| Crystal | Space group | Case | Theory | Result | experiment |
|---|---|---|---|---|---|
| MgY5Mn3Ni3 | Imm2 | in the unit cell of MgSc5Mn3Ni3 | HSE06 hybrid DFT | density of states within about 0.4 eV of the Fermi level 0.339 states/eV per atom; spin polarisation near the Fermi level 42.66 %; largest spin moment on one atom 4.336 μB | - |
| Ca2Ir3In5 | Cmc2_1 | - | r2SCAN meta-GGA | mean Bader basin volume (Ca) 13.6 Å³; mean Bader basin volume (Ir) 27.7 Å³; mean Bader basin volume (In) 20.9 Å³ | - |
| antiperovskite Mn3PtN | Pm-3m | - | r2SCAN meta-GGA | magnetic moment 0.0 μB per atom | - |
| (NH4)2HPO3·H2O | P2_1/c | - | r2SCAN+rVV10 shifted to the HSE06 gap | onset of direct absorption at 1 per μm 7.71 eV; computed onset above band gap 0.44 eV; onset of direct absorption at 10 per μm 8.13 eV; direct absorption at 589 nm 0.00 per μm; efficiency of an ideal solar cell 0.5 μm thick by direct absorption 0.0 % | - |
| LiCoO2 | Fd-3m | temperature: 300 | r2SCAN meta-GGA | lattice thermal conductivity in its best direction at 300 K by the Boltzmann equation in r2SCAN 17.59 W/(m K); mean lattice thermal conductivity with one isotope of each element at 300 K by the Boltzmann equation in r2SCAN 17.73 W/(m K); share of the heat-carrying phonons' scattering that is by four-phonon collisions at 300 K by the Boltzmann equation in r2SCAN 7.0 %; free path beyond which half of the heat is carried at 300 K by the Boltzmann equation in r2SCAN 51.5 nm; lattice thermal conductivity along a at 300 K by the Boltzmann equation in r2SCAN 17.59 W/(m K); lattice thermal conductivity along b at 300 K by the Boltzmann equation in r2SCAN 17.59 W/(m K) | LiCoO2 (R-3m): thermal conductivity 4 W/(m K) (polycrystal, 280 K, steady-state) |
| YSc3P4 | Cmmm | - | r2SCAN meta-GGA | mean Bader charge (Y) 1.82 e; mean Bader charge (Sc) 1.72 e; mean Bader charge (P) -1.75 e | - |
| CuMg2InS4 | I-42m | hole carriers | r2SCAN + spin-orbit coupling | highest power factor over relaxation time (300 K) 24 ×10¹⁰ W/(m K² s); highest power factor over relaxation time (600 K) 32 ×10¹⁰ W/(m K² s); highest power factor over relaxation time (900 K) 30 ×10¹⁰ W/(m K² s) | - |
| Na2LiMgB6C6 | P312 | - | PBEsol with the coupling to phonons | Sommerfeld coefficient γ 12.36 mJ/(mol K²) | - |
| Rb2Cd2Si2O7 | P-31m | - | r2SCAN meta-GGA | distance to the next valence band 0.26 eV | - |
| Ni2CuAl | Cmmm | - | r2SCAN meta-GGA | volume 11 Å³ per atom | - |
| Zr2Rh5Sn | Pbam | - | r2SCAN meta-GGA | colour CIELAB (L*) 80; colour CIELAB (a*) 0.00; colour CIELAB (b*) 1; colour CIELAB (C*) 1 | - |
| TiGeF6 | Fm-3m | - | r2SCAN+U | elastic constant (C11) 142 GPa; elastic constant (C12) 28.3 GPa; elastic constant (C44) 6.9 GPa | - |
| ErIr2Si2 | I4/mmm | - | r2SCAN meta-GGA | states at the Fermi level 0.35 per eV per atom | - |
| GdCd4O(BO3)3 | Cm | - | RPBE | computed band gap 1.9 eV | - |
| Sc4MgAu5 | P4/mmm | - | r2SCAN meta-GGA | bulk modulus 107 GPa | - |
| GdRh3 | P6_3/mmc | - | r2SCAN meta-GGA | formation energy -0.6 eV per atom | - |